triclinic Sb5P6O24 [P1, triclinic]; r2SCAN; distance to the convex hull: 65 meV per atom; cohesive energy of the solid: 4.84 eV per atom; theoretical density: 3.80 g/cm3; ΔHf (incl. SOC): -1.946 eV per atom
orthorhombic NaK3Rb2O2Te [Pmm2, orthorhombic]; PBEsol; wavenumber of the lowest-lying optical phonon at the Brillouin zone centre (negative if imaginary): 53.25 cm⁻¹
VO2(M1); r2SCAN+U; volume: 9.9 Å^3/atom; vs measured: volume 9.84 Å³/atom (diffraction)
C22H12N4 [P-1]; r2SCAN+rVV10 shifted to the HSE06 gap; refractive index n (λ → ∞): 2.24; high-frequency dielectric constant ε∞: 5.00; Δn(λ → ∞): 1.339; birefringence value (Δn) at λ = 589 nm: 6.047; direct absorption onset at α = 1 μm⁻¹: 1.17 eV; calculated absorption edge offset above Eg: 0.08 eV
orthorhombic CdCa2As2 [Cmc2_1, orthorhombic]; r2SCAN; magnetic moment per atom: 0.00 μB/atom
AgMg2InS4 [I-42m]; HSE06; calculated bandgap: 2.85 eV
monoclinic GdTl3P2S8 [P2_1, monoclinic]; r2SCAN+rVV10; Gd atomic magnetic moment μ(Gd): 6.98 Bohr magnetons
rhombohedral Pd2CuSn3 [R-3c, rhombohedral]; SevenNet-l3i5 (machine-learned potential); wavenumber of the lowest-lying optical phonon at the Brillouin zone centre (negative if imaginary): 32.73 cm⁻¹
Co2FeGe [P4/mmm]; r2SCAN + SOC; orbital magnetic moment of cobalt with spins along c: 0.037 Bohr magnetons; μ_orb of Co (spins ∥ a): 0.041 Bohr magnetons
rhombohedral NbTa3Li4O12 [R3, rhombohedral]; r2SCAN; ⟨ε_static⟩: 36.7; average polar phonon energy: 84 meV; ⟨ħω_ph⟩: 47 meV
cubic OsO2 [Pa-3, cubic]; PBEsol; density of states within about 0.4 eV of the Fermi energy: 0.522 states/eV per atom
Y3TeI7 [P3m1]; r2SCAN+rVV10; average electron effective mass: 1.30 mₑ
tetragonal Mo2Gd2O7 [I4_1/a, tetragonal]; HSE06; calculated minimum direct band gap: 1.40 eV
baddeleyite (ZrO2), nearest-neighbor F(O)–Va(Zr) pair; r2SCAN (remark: F_O–v_Zr can rearrange into a lower defect; v_Zr can rearrange into a lower defect); pairing energy (F(O)^{+} + Va(Zr)^{4-} ⇌ (F(O)–Va(Zr))^{3-}, positive = bound): 1.57 eV
monoclinic PuY2CaN4 [P2/m, monoclinic]; r2SCAN; shortest Pu–N bond length: 2.30 Å; shortest Y–N bond length: 2.38 Å; shortest Ca–N bond length: 2.47 Å
ThSe(100) [Fm-3m] grown on SnS2(0001) [P-3m1]; r2SCAN+rVV10 (remark: this method failed a lab check: work of separation); work per unit area to separate the interface into two free surfaces: 1.96 J/m^2